Computed values

According to PBEsol, Hg2Cd2S3Te (P4mm) has an average volume per atom of 23 A^3/atom.
At the r2SCAN+U+rVV10 level, ZnCr2F12 (P-1) shows a magnitude of the Cr quadrupole coupling constant of 37.8 MHz and a position of the highest-frequency peak in the chromium NQR spectrum of 19.6 MHz.
According to r2SCAN, gallium on the titanium site (Ga_Ti) in a-Sr20Ti20O60 (mean over sites, Fermi level at the valence band's top, against α-Ga and ω-Ti) (remark: the same calculation in HSE06 failed its lab check; a learned potential made the glass) has a ΔH_f of the defect, charge state 0 of 5.96 eV, a ΔH_f of the defect, charge state -1 of 6.50 eV, a ΔH_f of the defect, charge state -2 of 10.07 eV and a ΔH_f of the defect, charge state -3 of 13.88 eV.
At the r2SCAN level, Pb2CuAuO4 (#123) (keeping the Ba2CuAuO4 lattice) shows a min. optical phonon freq. at Γ (imag. as negative) of -91.99 cm⁻¹.
According to r2SCANh, hexagonal Fe2P (remark: in its own antiferromagnetic order) has a magnetic moment per atom of 0.0 μ_B/atom. Measurements on it find a saturation moment per atom of 0.98 μB (single crystal, 4.2 K, magnetization along the principal axes).
According to r2SCAN+rVV10, the platinum(111) (Fm-3m)/calcium stannate (0001) (R-3) interface (remark: this method failed a lab check: work of separation) has a work of separation of 0.740 J/m².
At the PBEsol level, YNbSe4 (#88) shows a calculated E_gap of 0.3 eV.
According to r2SCAN, BaCaLaBiO6 (#2) has a convex hull distance ΔE_hull of 62 meV per atom, an atomization energy per atom of 5.30 eV/atom, a D_calc of 6.43 g/cm3 and a spin-orbit-corrected formation energy per atom of -2.515 eV/atom.
At the r2SCAN level, MnFeIr6 (#123) shows an average Bader volume of Mn of 8.9 Å³, an average Bader volume of Fe of 9.0 Å³ and an average Bader volume of Ir of 15.5 Å³.
At the r2SCAN+rVV10 level, RbMgPuBr6 (#163) shows a NN Mg–Br separation of 2.68 Å, a NN Pu–Br separation of 2.88 Å and a NN Rb–Br separation of 3.36 Å.
At the r2SCAN level, Au6Zn5Al (C2/m) shows an average QTAIM charge of Au of -0.83 e, an average QTAIM charge of Zn of 0.61 e and an average QTAIM charge of Al of 1.93 e.
According to HSE12s, Ru2Ni3Ag (#123) has an elastic stiffness c33 of 257.6 GPa, an elastic stiffness c44 of 108.5 GPa, an isotropic Poisson ratio (VRH) of 0.314, a polycrystalline longitudinal sound velocity of 5.460 km s⁻¹, a speed of sound (shear waves, polycrystal) of 2.843 km s⁻¹ and a Θ_D (elastic) of 408.6 K.
At the r2SCAN+rVV10 level, PtNi3O6 (#146) (remark: not the ground state) shows an average volume per atom of 10 A^3/atom.
At the HSE06 level, a (110)-oriented surface of Fe5Pt2PdNi2 (#47) (6.4 Å thick film) (remark: doubtful: it includes the strain energy of another functional's geometry) shows a surface formation energy of 1.8 J/m².
At the r2SCAN level, Ti3Rh2Cu (#65) shows a formation enthalpy of -0.6 eV/atom.
At the r2SCAN + spin-orbit coupling level, hole-type charge carriers in cubic Rb2S shows a maximum S²σ/τ at 300 K of 29 ×10¹⁰ W/(m K² s), a maximum S²σ/τ at 600 K of 36 ×10¹⁰ W/(m K² s) and a maximum S²σ/τ at 900 K of 35 ×10¹⁰ W/(m K² s).